CuAgBa2 (space group #160), biaxial ε_∥ = -1%, (11-20) plane / r2SCAN / average volume per atom 38 A^3/atom
high-pressure clinoenstatite (MgSiO3) (space group C2/c) / r2SCAN / average volume per atom 10 A^3/atom; vs experimental value: MgSiO3 (Pbca): volume = 10.41 Å³/atom (diffraction)
CrCdRbF6 (space group #74) / r²SCAN+U / average volume per atom 15 A^3/atom
L12 IrMn3 / PBE / average volume per atom 13 A^3/atom
GaIn2Li3Te6 (space group #122) / r2SCAN / average volume per atom 32 A^3/atom
NpK5S6 (space group #12) / r²SCAN+rVV10 / average volume per atom 28 A^3/atom
Ta (space group R-3m) / r2SCAN / average volume per atom 19 A^3/atom; vs experimental value: Ta (P-421m): volume = 18.41 Å³/atom (diffraction)
Sn3Zn2Ca3 (space group #63) / r2SCAN / average volume per atom 25 A^3/atom
alpha-silver orthovanadate / r²SCAN+rVV10 / average volume per atom 14 A^3/atom; vs experimental value: volume = 14.55 Å³/atom (153 K, diffraction)
PaLiSb2S6 (space group #146) / r²SCAN+rVV10 / average volume per atom 25 A^3/atom
Ni4PbO8 (space group #2) / r2SCAN / average volume per atom 13 A^3/atom
pyrite platinum pernitride / r²SCAN+rVV10 / average volume per atom 9 A^3/atom